Simulation summary

Al3Ge2La3Ni (space group P-62m)
functional: DFT (r2SCAN)
size of the Ni NMR quadrupolar coupling CQ: 10.3 MHz
max. NQR freq. (Ni): 5.20 MHz
electric field gradient Vzz at Al: -1.69 ×10²¹ V/m²
asymmetry parameter η of the Al EFG tensor: 0.51
size of the Al NMR quadrupolar coupling CQ: 5.99 MHz
max. NQR freq. (Al): 1.72 MHz

Mn2S3 (space group R-3c)
functional: PBEsol+DMFT
calculated electronic band gap: 0.00 eV

CoRu3Y2 (space group R-3m)
functional: DFT (r2SCAN)
formation enthalpy: -0.26 eV/atom

FeZn2 (space group Cmcm)
functional: DFT (r2SCAN)
Bader partial charge averaged over Fe sites: 0.09 e
Bader partial charge averaged over Zn sites: -0.05 e

Ce2O4Rb (space group Cmcm)
functional: r²SCAN+U
remark: One compound that might be among its lowest competing phases, Ce16O27 (from the Materials Project, space group P1, with 86 atoms in its primitive cell), went uncalculated, so the energy above the hull may be too low
energy above hull (E_hull): 82 meV per atom

Nb2O5 glass, O-site vacancy (V_O)
functional: hybrid DFT (HSE06)
remark: this method failed its lab check; a learned potential made the glass; the carrier often lies away from the defect
std. dev. of the +1/0 charge transition level (above VBM, over sites): 0.30 eV
std. dev. of the +2/0 charge transition level (above VBM, over sites): 0.20 eV

Be8Mo3Os (space group P3m1)
functional: DFT (r2SCAN)
imaginary part of the dielectric constant due to interband transitions at 3 eV: 21
imaginary part of the dielectric constant due to interband transitions at 5 eV: 10

CuNiSbS3 (space group P212121), holes
functional: HSE06 + spin-orbit coupling
maximum S²σ/τ at 300 K: 14 ×10¹⁰ W/(m K² s)
maximum S²σ/τ at 600 K: 35 ×10¹⁰ W/(m K² s)
maximum S²σ/τ at 900 K: 45 ×10¹⁰ W/(m K² s)

SrZrO3/LaScO3 heterojunction, coherently strained to (001)-oriented KTaO3
functional: a dielectric-dependent hybrid + spin-orbit coupling
valence band offset of SrZrO3 with respect to LaScO3: -0.558 eV
calculated bandgap of SrZrO3: 5.897 eV
calculated bandgap of LaScO3: 6.200 eV

O7Se2Th (space group P21/c)
functional: DFT (r2SCAN)
shear modulus: 32 GPa
elastic modulus (E): 83 GPa

sapphire (Al2O3), substitutional Rh on the Al site (Rh_Al), in the growth that favours it most
functional: r²SCAN with HSE06 band edges
remark: further charges may be stable
ΔEf(q = +4) with the Fermi energy at the VBM: -1.26 eV
ΔEf(q = +3) with the Fermi energy at the VBM: -2.22 eV
ΔEf(q = +2) with the Fermi energy at the VBM: -1.99 eV
ΔEf(q = +1) with the Fermi energy at the VBM: -1.14 eV
ΔEf(q = 0) with the Fermi energy at the VBM: 0.81 eV
ΔEf(q = -1) with the Fermi energy at the VBM: 6.39 eV

AgF2O6S2 (space group P21/c)
functional: DFT (r2SCAN)
conduction-band effective mass: 9.50 m_0

AgInMg2Te4 (space group I-42m)
functional: DFT (r2SCAN)
Frohlich mass (hole): 0.81 m_0
me* (Fröhlich model): 0.16 m_0

double perovskite Ba2DyO6Sb, CB electrons
functional: r²SCAN + spin-orbit coupling
maximum power factor divided by relaxation time at 300 K with a Seebeck coefficient magnitude of at least 100 μV/K: 2.6 ×10¹⁰ W/(m K² s)
maximum power factor divided by relaxation time at 600 K with a Seebeck coefficient magnitude of at least 100 μV/K: 22 ×10¹⁰ W/(m K² s)

Br2Cl6Ga2Mg (space group P-3)
functional: r²SCAN+rVV10
Ga 4s PDOS per atom integrated over occupied states: 0.9
occupied Ga 4s band center relative to the valence band maximum: -8.26 eV
Ga 4p PDOS per atom integrated over occupied states: 1.5
Br 4p PDOS per atom integrated over occupied states: 5.3
occupied Br 4p band center relative to the valence band maximum: -0.94 eV
Cl 3p PDOS per atom integrated over occupied states: 5.5

LaP5Y4 (space group Immm)
functional: DFT (PBEsol)
Debye characteristic temperature from elastic data: 404.7 K

InSb/InAsSb (Sb fraction 0.8125) heterojunction, coherently strained to (001)-oriented InAs0.0625Sb0.9375
functional: HSE06 + spin-orbit coupling
remark: a layer has next to no gap
conduction band offset of InAs0.1875Sb0.8125 with respect to InSb: -0.234 eV
valence band offset of InSb with respect to InAs0.1875Sb0.8125: 0.0529 eV
calculated bandgap of InSb: 0.0915 eV
calculated bandgap of InAs0.1875Sb0.8125: -0.0898 eV

C11H15NO3 (space group P-1)
functional: r²SCAN+rVV10
energy separation ΔE to the next valence band: 0.17 eV

HfMgO5Si (space group C2/c)
functional: DFT (r2SCAN)
lowest zone-centre optic mode frequency (negative when imaginary): -170.9 cm-1
⟨ε∞⟩: 3.101
long-wavelength index of refraction (isotropic average): 1.761

Ni3YZn2 (space group P6/mmm)
functional: BEEF-vdW
cell volume per atom: 15.1 Å^3/atom

Al0.125Ga0.875N/Al0.3125Ga0.6875N on GaN(0001)
functional: HSE06 + spin-orbit coupling
conduction band offset of Al0.3125Ga0.6875N with respect to Al0.125Ga0.875N: 0.206 eV
calculated bandgap of Al0.125Ga0.875N: 3.466 eV
calculated bandgap of Al0.3125Ga0.6875N: 3.795 eV

Hf2Au8Zn (space group C2/m), neutral Zn interstitial, 33-atom cell, from the pure elements
functional: vdW-DF3-opt1
remark: doubtful: it includes the strain energy of another functional's geometry
formation energy E_f: 0.27 eV

hexagonal GeMn3, +1.5% uniaxial strain along [0001]
functional: PBEsol+DMFT
largest long-lived d-shell local moment in the paramagnetic state: 3.151 μ_B
max. instantaneous d moment: 3.413 μ_B

ordered In0.5Al0.5P (space group P3m1), at 1 GPa
functional: DFT (r2SCAN)
lowest zone-centre optic mode frequency (negative when imaginary): 79.57 cm-1
direction-averaged lattice contribution to the thermal conductivity at 300 K: 45.10 W/(m·K)
lattice thermal conductivity perpendicular to the c axis at 300 K: 51.23 W/(m·K)
lattice thermal conductivity in the c direction at 300 K: 32.85 W/(m·K)
κl,avg (300 K, no isotope scattering): 45.29 W/(m·K)